According to HSE06 with spin–orbit coupling, conduction electrons in beta-TeO$_2$ (Pbca, orthorhombic) has a thermopower at room temperature for a doping level of 1e+18 cm⁻³ of -527 μV K⁻¹, a thermopower at room temperature for a doping level of 1e+19 cm⁻³ of -332 μV K⁻¹, a thermopower at room temperature for a doping level of 1e+20 cm⁻³ of -161 μV K⁻¹ and a thermopower at room temperature for a doping level of 1e+21 cm⁻³ of -49 μV K⁻¹.
At the DFT (LDA) level, rock-salt BaO (Fm$\bar{3}$m, cubic) (at p = 8 GPa) shows an ε$_s$ of 53.9. When BaO (Fm-3m) at ambient pressure is measured, the static permittivity is 34 (dielectric measurement up to radio frequencies).
At the DFT (r2SCAN) level, YbRh$_2$SiP (I4mm, tetragonal) shows an optical reflectivity R at 450 nm of 41 %, an optical reflectivity R at 550 nm of 47 %, an optical reflectivity R at 633 nm of 55 % and an optical reflectivity R at 650 nm of 56 %.
At the a dielectric-dependent hybrid with spin–orbit coupling level, BaTiO$_3$/PbSnO$_3$, strained to PbSnO$_3$ (001) (remark: this method failed a lab check: barrier for electrons) shows a conduction band offset E$_c$(PbSnO$_3$) − E$_c$(BaTiO$_3$) of 0.205 eV.
At the r²SCAN+rVV10 level, BaZnS$_2$ (Pnma, orthorhombic) (evaluated at temperature T = 300 K) shows a phonon thermal conductivity in the a direction inside one 100 nm grain of 0.95 W m-1 K-1, a b-axis lattice thermal conductivity of a single 100 nm grain of 1.8 W m-1 K-1 and a c-axis lattice thermal conductivity of a single 100 nm grain of 0.95 W m-1 K-1.
According to PET-MAD-S 1.6 (machine-learned potential), La$_2$GaTe (R$\bar{3}$m, rhombohedral) has a lowest zone-center optical phonon frequency (negative if imaginary) of 83.63 cm^-1.
At the DFT (r2SCAN) level, Na$_2$MnSe$_3$ (C2/m, monoclinic) shows a distance to the convex hull of 13 meV/atom, a cohesive energy of 3.15 eV/atom and a D$_{calc}$ of 4.25 g/cm^3.
At the r²SCAN+rVV10 level, 49.4TiO$_2$–12.4La$_2$O$_3$–22.5SiO$_2$–15.7HfO$_2$ glass (mol%) (remark: a learned potential made the glass) shows a mean Born effective charge of hafnium of 5.09 e, a mean Born effective charge of lanthanum of 4.33 e, a mean Born effective charge of oxygen of -2.32 e, a mean Born effective charge of silicon of 3.61 e and a mean Born effective charge of titanium of 4.59 e.